Simulation summary

We ran WC on CaMg₂Sb₂ (P-3m1, no. 164) (biaxially strained by -0.5% in the (0001) plane) and found that its harmonic mean of the directional hole effective masses is 0.214 m_0.
When ScAgSe2 (P-3m1) (+1.5% biaxial strain in the (0001) plane) is calculated with PET-OMAD-S (machine-learned potential), the lattice thermal conductivity (κxx + κyy + κzz)/3 at 300 K is 0.936 W/m-K, the κph(300 K) perpendicular to the c axis is 1.074 W/m-K, the c-axis component of the lattice thermal conductivity tensor at 300 K is 0.659 W/m-K and the average lattice thermal conductivity of the isotopically pure crystal at 300 K is 0.937 W/m-K.
When V2CN (P4/mmm) is calculated with DFT-r2SCAN, the highest magnetic moment on any atom is 1.02 Bohr magnetons, the μ0M is 0.00 T and the modulus of the electron spin polarization P(EF) is 0.0 %.
When GaBAsSb (R3m) is calculated with DFT (LDA), the ΔHf is 0.06 eV per atom.
We ran DFT-HSE06 on Ca2Cd2P2Te (R-3m) and found that its theoretical minimum direct energy gap is 1.81 eV and its theoretical band-gap energy (incl. SOC) is 1.64 eV.
When rock-salt ZnSe is calculated with DFT-PBE, the V/N is 19.4 Å³ per atom. Measurements on ZnSe (F-43m) find a volume of 22.76 Å³/atom (diffraction).
We ran PET-MAD, harmonic (on a structure that the potential relaxed and DFT didn't) on Ti₂CuH₃ (P4/nmm, no. 129) (element: H) and found that its minimum optical mode frequency at Γ from a machine-learning force field (MLFF, imaginary modes negative) is 97 cm^-1, its MLIP highest zone-center phonon frequency without the non-analytical correction is 1322 cm^-1, its lowest cell-doubling zone-boundary phonon frequency (MLIP, imaginary modes shown as negative) is 34 cm^-1, its wavenumber of the largest imaginary mode from a machine-learned force field (written as negative, 0 if absent) is 0 cm^-1, its upper limit of the phonon spectrum predicted by an ML potential is 1332 cm^-1 and its average vibrational frequency calculated with a machine-learned force field is 694 cm^-1.
We ran DFT-PBEsol on MoVN₂ (P-6m2, no. 187) and found that its ρ0λ within the basal plane is 8.194 10⁻¹⁶ Ω m² and its (ρλ)_c is 108.7 10⁻¹⁶ Ω m².
We ran DFT-HSE06 on HfGeF₈ (C2/c, no. 15) and found that its theoretical minimum direct energy gap is 7.99 eV.
We ran DFT-r2SCAN on Ti₃Ir₂PdGa₃ (P-62m, no. 189) and found that its frequency of the softest optical mode at the Brillouin-zone center is 101 cm^-1 and its ω_max(Γ) without LO-TO splitting is 294 cm^-1.
We ran DFT-HSE06 on chalcopyrite BeGeN₂ and found that its net spin moment is 0.00 Bohr magnetons per atom.
When LaNiC2 (Amm2) is calculated with DFT-PBEsol, the a-axis length is 3.942 Å, the cell parameter along the b axis is 4.530 Å, the unit cell dimension c is 6.043 Å, the D_calc is 6.821 g/cm³ and the ⟨dNN⟩ is 1.863 Å. Experimentally, it has a = 3.956, b = 4.563, c = 6.204 Å (on the paper's own axes).
When KTlO (F-43m, no. 216) is calculated with r²SCAN+rVV10, the V/N is 23.5 Å³ per atom. When KTlO (C2/m) is measured, the volume is 23.41 Å³/atom (diffraction).
We ran PET-OMAD-S (machine-learned potential) on ScAl₂N₃ (I-4m2, no. 119) and found that its elastic modulus C44 is 79.02 GPa, its polycrystalline Poisson's ratio ν (Hill average) is 0.321, its polycrystalline longitudinal elastic wave velocity vl is 8.976 km s⁻¹, its vt (polycrystal) is 4.607 km s⁻¹ and its θD from the mean sound velocity is 677.7 K.
When BaSc2F8 (C2) is calculated with PBE0, the ΔHf is -4.15 eV per atom.
When rock-salt HfC (Fm-3m) (+1.5% uniaxial strain along [001]) is calculated with PET-OMAD-S (machine-learned potential) (remark: without LO-TO splitting), the highest phonon wavenumber at q = 0 (without LO–TO splitting) is 406 cm^-1.
We ran DFT (LDA) on B3 AlP and found that its V/N is 20.2 Å³ per atom.
We ran r²SCAN+U on MnCrWO₆ (C2, no. 5) and found that its highest magnetic moment on any atom is 3.33 Bohr magnetons, its μ0M is 0.00 T and its energy gain of the FM state over the most stable alternative spin configuration is -9.1 meV per magnetic atom.
When cubic Ag₂MoO₄ is calculated with DFT-r2SCAN, the electron effective mass for density of states calculations is 0.91 m_0, the electron effective mass in the lightest direction is 0.96 m_0, the largest principal value of the conduction-band effective mass tensor is 0.96 m_0, the interband spacing to the next-higher band at the electron band edge is 0.57 eV, the hole DOS mass is 6.89 m_0 and the mh* along the lightest direction is 3.80 m_0.
When cubic Na3SbSe4 (I-43m) is calculated with r²SCAN, of the electrons alone, at long wavelengths, the birefringence magnitude is 0.000 and the refractive index (RI) is 2.335.
When NaMnS₂ (I-42d, no. 122) is calculated with DFT-r2SCAN, the formation energy with respect to competing phases is 126 meV/atom.
We ran r²SCAN+rVV10 on CaInSeBr₃ (P3m1, no. 156) and found that its separation ΔE between the top valence band and the next lower band at the hole band edge is 0.00 eV, its minimum CB to CB+1 separation ΔE_min around the CBM is 2.89 eV, its minimum energy spacing between the highest and second-highest valence bands near the band edge is 0.00 eV and its electron effective mass averaged in the layer plane is 0.21 m_0.
When Pb₂PoSe (R-3m, no. 166) is calculated with PBEsol, harmonic, the softest optical mode frequency at q = 0 in GGA-PBEsol (negative if unstable) is 37 cm^-1, the highest zone-centre vibrational frequency in PBEsol neglecting LO–TO splitting is 109 cm^-1, the min ωph(q) over cell-doubling q (PBEsol, < 0 if imaginary) is 23 cm^-1, the GGA-PBEsol frequency of the leading phonon instability (negative, 0 if absent) is 0 cm^-1, the ω_max (PBEsol phonons) is 135 cm^-1 and the ⟨ωph⟩ from PBEsol is 69 cm^-1.
When Cs₃BiTeO₆ (R3m, no. 160) is calculated with HSE06 with spin-orbit coupling, the HSE06 single-axis weight of the spin polarisation at the bottom of the conduction band is 50 %, the HSE06 spin-splitting energy ΔE at the CBM is 406 meV, the HSE06 band-gap energy (SOC included) is 2.61 eV, the HSE06 spin-splitting energy ΔE at the VBM is 0.000 meV, the Rashba parameter at the conduction band minimum (HSE06) is 1.45 eV Å and the αR (VBM, HSE06) is 0.02 eV Å.